{"formula": "LaVBN", "sg": "P4/nmm", "xc": "r2SCAN", "density of states within about 0.2 eV of the Fermi energy [states/eV per atom]": 0.437, "spin polarization near the Fermi level [%]": -27.70, "largest atomic spin magnetic moment [μ_B]": 0.792}
{"formula": "Mg₂Cd₂S₃Se", "sg": "Cmmm", "xc": "PBEsol+D3(BJ)", "mean atomic volume [Å3/atom]": 18.8}
{"formula": "FeAlO₃", "sg": "R32", "xc": "PET-OMat-S (machine-learned potential)", "lowest zone-center optical phonon frequency (negative if imaginary) [cm-1]": 194.1}
{"formula": "Rb2MgTiO4", "sg": "Cc", "xc": "HSE06", "calculated Eg^dir [eV]": 5.58}
{"formula": "RbCaF₃", "sg": "Pnma", "xc": "DD-r2SCANH with spin-orbit coupling", "calculated energy gap [eV]": 12.44, "measured": "RbCaF3 (Pm-3m): band gap 10.9 eV"}
{"formula": "CrV₂O₆", "sg": "P4₂/mnm", "xc": "r2SCAN+U", "density [g/cm^3]": 4.72, "energy relative to competing phases [meV atom⁻¹]": 40, "electronic density of states at the Fermi level N(EF) [per eV per atom]": 0.08}
{"formula": "BaPd₂PbAs", "sg": "I4/mmm", "xc": "r2SCAN", "density [g/cm^3]": 8.99, "energy relative to competing phases [meV atom⁻¹]": 20, "crystal binding energy relative to isolated atoms [eV per atom]": 3.92, "electronic density of states at the Fermi level N(EF) [per eV per atom]": 0.37}
{"formula": "SnSi4C5", "sg": "R3m", "case": "at 3 GPa", "xc": "PBE0+D3(BJ)-ATM", "calculated direct gap Eg,dir [eV]": 4.301}
{"formula": "BiTeI", "sg": "P6₃mc", "xc": "HSE06+D3", "calculated Eg^dir [eV]": 1.59, "density [g/cm^3]": 7.20, "measured": "BiTeI (P-3m1): band gap 0.38 eV; BiTeI (P3m1): density 6.91 g/cm³ (experimental density)"}
{"formula": "wurtzite ZnO", "case": "+0.5% biaxial strain in the (0001) plane", "xc": "PBEsol", "strain along the (0001) plane normal [%]": -0.516}
{"formula": "Mn3Ir5P", "sg": "P4/nmm", "xc": "r2SCAN", "density [g/cm^3]": 15.41, "energy relative to competing phases [meV atom⁻¹]": 38, "crystal binding energy relative to isolated atoms [eV per atom]": 5.84, "electronic density of states at the Fermi level N(EF) [per eV per atom]": 0.51}
{"formula": "InGa₃SeS₃", "sg": "P3m1", "case": "neutral In antisite on the Ga site (In_Ga) (site 1 of 3), 32-atom cell", "xc": "r2SCAN+D3(BJ)-ATM", "calculated largest energy gap near the Fermi level [eV]": 1.645, "calculated gap between the highest occupied and lowest unoccupied levels [eV]": 1.645}
{"formula": "Sn₃SiO₈", "sg": "Cmmm", "xc": "PBEsol", "unit-cell parameter a [Å]": 6.533, "cell parameter along the b axis [Å]": 6.546, "length of lattice vector c [Å]": 6.184}
{"formula": "ScZr₂Si₄Te₂", "sg": "I4/mmm", "xc": "r2SCAN", "magnetic moment [Bohr magnetons per atom]": 0.00}
{"formula": "Li₃AuO₂", "sg": "Ibam", "xc": "r2SCAN", "density [g/cm^3]": 6.57, "energy relative to competing phases [meV atom⁻¹]": 112, "crystal binding energy relative to isolated atoms [eV per atom]": 3.78}
{"formula": "tetragonal SrCrO₃", "xc": "r2SCAN+U", "mean atomic volume [Å3/atom]": 11.1}